Calculated properties

Sr<sub>3</sub>PdSn<sub>3</sub>Ge<sub>2</sub> (space group No. 189) / r²SCAN / energy above hull 62 meV/atom / cohesive energy 3.64 eV/atom / states at Fermi level 0.35 per eV per atom / unenhanced Sommerfeld coefficient 7.47 mJ/(mol K²) / density 6.14 g/cm³ / formation energy with spin-orbit coupling -0.637 eV/atom
FeRh2S4 (space group Fd-3m) / PBEsol+DMFT / electronic heat capacity coefficient γ 12.663 mJ/(mol K²)
Sc<sub>2</sub>Ni<sub>7</sub> (space group No. 194) / r²SCAN / energy above hull 3 meV/atom / cohesive energy 4.87 eV/atom / states at Fermi level 0.79 per eV per atom / unenhanced Sommerfeld coefficient 16.74 mJ/(mol K²) / density 7.24 g/cm³
Sb<sub>55</sub>Te<sub>35</sub>Se<sub>10</sub> glass (at.%) / r2SCAN+rVV10 (remark: a learned potential made the glass) / vibrational entropy at 300 K 5.92 k_B per atom / zero-point energy 17.8 meV/atom
BeP<sub>2</sub> (space group No. 14) / r²SCAN / isochoric heat capacity (50 K) 4.2 J/(mol K) / isochoric heat capacity (100 K) 16.8 J/(mol K) / isochoric heat capacity (200 K) 40.8 J/(mol K) / isochoric heat capacity (298 K) 54.6 J/(mol K) / isochoric heat capacity (600 K) 68.7 J/(mol K) / isochoric heat capacity (1000 K) 72.6 J/(mol K)
Ir2GaAl (space group Fm-3m) / r2SCAN, harmonic, at constant volume / harmonic heat capacity at 298 K by r2SCAN 92.0 J/(mol K)
Ag<sub>2</sub>NiO<sub>2</sub> (space group No. 166) / PBEsol+DMFT / electronic heat capacity coefficient γ 45.515 mJ/(mol K²); vs measured: Ag2NiO2 (C2/m): Sommerfeld coefficient 18.8 mJ/(mol K²) (below 11 K, by heat-relaxation calorimetry, on a powder)
Rh<sub>2</sub>IrPt (space group No. 47) / r²SCAN / energy above hull 19 meV/atom / cohesive energy 5.95 eV/atom / states at Fermi level 1.12 per eV per atom / unenhanced Sommerfeld coefficient 10.56 mJ/(mol K²) / density 17.33 g/cm³ / formation energy with spin-orbit coupling -0.039 eV/atom